Computed values

trigonal Be₂CaP₂ (P3̄m1, trigonal) was studied in PET-OMAD-S (machine-learned potential), where its absolute entropy at 298.15 K equals 92.95 J/(mol K).
antiperovskite Sc3InC (Pm-3m) was studied in PET-OMAD-S (machine-learned potential), where its coefficient of linear expansion at 300 K averaged over the three principal axes equals 7.564 ppm/K, its average Grüneisen parameter at 300 K equals 1.137, its C_p(300 K) equals 109.90 J/(mol K) and its absolute entropy at 298.15 K equals 133.05 J/(mol K).
CoGaGe (F-43m) was studied in PBEsol+DMFT, where its γ equals 5.577 mJ/(mol K²).
Within DFT (r2SCAN), zircon-type LuO₄P is found to have a constant-volume heat capacity at 50 K of 13.8 J/(mol K), a constant-volume heat capacity at 100 K of 40.2 J/(mol K), a constant-volume heat capacity at 200 K of 76.8 J/(mol K), a constant-volume heat capacity at 298 K of 98.4 J/(mol K), a constant-volume heat capacity at 600 K of 129.6 J/(mol K) and a constant-volume heat capacity at 1000 K of 141.6 J/(mol K). Experiment gives LuO4P (I41/amd) a heat capacity of 99.72 J/(mol K) (298.15 K, fit to adiabatic and drop calorimetry).
monoclinic In₃La₈ (C2/m, monoclinic) was studied in DFT (r2SCAN), where its energy above hull (E_hull) equals 33 meV/atom, its crystal binding energy relative to isolated atoms equals 3.90 eV atom⁻¹, its electronic density of states at the Fermi level N(E_F) equals 1.00 per eV per atom, its γ_bare equals 26.0 mJ/(mol K²) and its volumetric mass density equals 6.75 g/cm3.
Within DFT (r2SCAN), hexagonal C₃InV₄ (P6₃/mmc, hexagonal) is found to have an energy above hull (E_hull) of 35 meV/atom, a crystal binding energy relative to isolated atoms of 6.02 eV atom⁻¹, an electronic density of states at the Fermi level N(E_F) of 0.39 per eV per atom, a γ_bare of 7.36 mJ/(mol K²) and a volumetric mass density of 6.70 g/cm3.
Within DFT (r2SCAN), Sr2Pt3 (Immm) is found to have an energy above hull (E_hull) of 20 meV/atom, a crystal binding energy relative to isolated atoms of 5.05 eV atom⁻¹, an electronic density of states at the Fermi level N(E_F) of 0.32 per eV per atom, a γ_bare of 3.80 mJ/(mol K²), a volumetric mass density of 10.95 g/cm3 and a formation energy with SOC of -0.888 eV atom⁻¹.
CaMgGa2 (Fm-3m) was studied in DFT (r2SCAN), where its energy above hull (E_hull) equals 121 meV/atom, its crystal binding energy relative to isolated atoms equals 2.70 eV atom⁻¹, its electronic density of states at the Fermi level N(E_F) equals 0.22 per eV per atom, its γ_bare equals 2.08 mJ/(mol K²) and its volumetric mass density equals 4.00 g/cm3.